[r²SCAN] Al4NiRh5 [P4/mmm]: calculated VBM–CBM gap = 0.00 eV
[HSE06] thallium iron trichloride [C2/m]: calculated VBM–CBM gap = 3.70 eV
[r²SCAN] Ru4SiTi3 [R-3m]: calculated VBM–CBM gap = 0.00 eV
[HISS] CoN2Ti4Zn [Amm2], (010) in-plane biaxial strain of +1.2%: calculated VBM–CBM gap = 0.00 eV
[B3LYP] BiCd2O6P [Cmc2_1]: calculated VBM–CBM gap = 4.31 eV
[HSE06] Th2P2Se [P-3m1]: calculated VBM–CBM gap = 0.71 eV
[HSE06] ordered CaAuSb0.5As0.5 [P3m1]: calculated VBM–CBM gap = 0.00 eV
[r²SCAN] ordered Zr1.5Ti0.5As [Immm]: calculated VBM–CBM gap = 0.00 eV
[LDA] HgSO4 [Pmn21]: calculated VBM–CBM gap = 1.61 eV [measured: band gap = 4.13 eV (298 K, UV-Vis-NIR transmittance)]
[HISS+SOC] ordered Cs0.5Rb0.5CaAs0.5Sb0.5 [P4mm]: calculated VBM–CBM gap = 2.22 eV
[r2SCAN+rVV10] CuMnNiSe3 [P2_1/m]: calculated VBM–CBM gap = 0.00 eV
[PBE0] S5SeTiZr2 [Cm], (001) in-plane biaxial strain of -2.25%: calculated VBM–CBM gap = 1.65 eV
[HSE06] Mo2O5 [I-4]: calculated VBM–CBM gap = 0.00 eV
[HSE06] AlBN2 [R3m]: calculated VBM–CBM gap = 4.41 eV
[HSE06] AuCaSbSr [F-43m], +0.75% uniaxial deformation along [100]: calculated VBM–CBM gap = 0.65 eV
[HSE06] ordered AgGaSe1.5Te0.5 [C2]: calculated VBM–CBM gap = 1.32 eV